wurtzite MgTe (P63mc): theory against experiment

Formation energy. Calculations give -0.927 eV/atom with OFR2, -0.823 eV/atom with PBEsol, -1.061 eV/atom with r2SCAN, -0.991 eV/atom with SCAN, -0.879 eV/atom with rev-vdW-DF2, -1.044 eV/atom with HSE06, -1.164 eV/atom with r2SCAN0, -0.9 eV/atom with SevenNet-0 (machine-learned potential), -1.083 eV/atom with PET-MAD-S 1.6 (machine-learned potential), -0.878 eV/atom with PBE, -1.034 eV/atom with HSE06, corrected for spin-orbit coupling, -0.845 eV/atom with LDA, -0.943 eV/atom with MS2 and -1.058 eV/atom with PBE0. Experiment gives -208 kJ/mol, or -1.08 eV/atom (formation enthalpy, wurtzite (B4), 298 K).

Volume. Calculations give 34.47 Å³/atom with PBE, 32.51 Å³/atom with LDA, 33.41 Å³/atom with PBEsol, 33.69 Å³/atom with HSE06, 32.94 Å³/atom with OFR2, 33.79 Å³/atom with PBE0, 33.76 Å³/atom with r2SCAN+SOC, 33.78 Å³/atom with r2SCAN, 33.4 Å³/atom with the RPA on the volume (on PBEsol's orbitals), 33.92 Å³/atom with optB86b-vdW, 32.05 Å³/atom with PET-OMAD-S+D3(BJ) (machine-learned potential), 33.85 Å³/atom with AM05, 33.65 Å³/atom with r2SCANh and 34.81 Å³/atom with B3LYP. In the lab it is 32.42 Å³/atom (diffraction) and 33.00 Å³/atom (diffraction).

Entropy at 300 K. Calculations give 78.3 J/(K mol MgTe) with PET-OMAD-S (machine-learned potential), 78.26 J/(K mol MgTe) with PBEsol and 75.76 J/(K mol MgTe) with r2SCAN. Measurements give 74.5 J/(mol K) (standard entropy, hexagonal, 298 K).